| compound | space group | system | experiment | method | result |
|---|---|---|---|---|---|
| Li₂Zn₃Ga | P6₃/mmc | - | - | r²SCAN | density 4.99 g/cm³; cohesive energy 1.96 eV/atom; states at Fermi level 0.27 per eV per atom |
| MgBrI | P3m1 | uniaxial ε_[112̄0] = +1.6%, ε_⊥ = 0 | - | PBE+D3(BJ) | lowest optical phonon at the zone centre (negative if imaginary) 76.62 cm⁻¹ |
| Lu2(O2)F4 | P-1 | - | - | r²SCAN | magnetic moment 0.00 μB per atom |
| EuIn₂O₄ | Fd3̄m | - | - | r²SCAN+rVV10 | magnetic moment 0.00 μB per atom |
| ZrTaC₂ | P4/mmm | 1/1 superlattice | - | r²SCAN | phonon-limited resistivity at 300 K 20.3 μΩ cm |
| ScCoSi₂ | Pnma | - | - | r²SCAN | density 4.81 g/cm³; cohesive energy 5.20 eV/atom; states at Fermi level 0.20 per eV per atom |
| CO2 | C2/c | - | - | optB88-vdW | hole mass (harmonic mean over directions) 1.961 m_e |
| hexagonal rhenium diboride | - | - | volume 9.08 Å³/atom (diffraction) | r²SCAN | volume 9.1 Å³ per atom |
| Nowotny–Juza lithium zinc phosphide | - | - | volume 16.08 Å³/atom (diffraction) | PBEsol | volume 15.2 Å³ per atom |
| MnCrBr4 | P21212 | - | - | r²SCAN+U+rVV10 | density 4.49 g/cm³; energy above competing phases 39 meV/atom |
| CaHfO₂F₂ | R3m | - | - | HSE06@PBE | calculated smallest direct gap 6.554 eV |
| CuInSnTe4 | I-4 | - | - | r²SCAN+rVV10 | volume 32.6 Å³ per atom |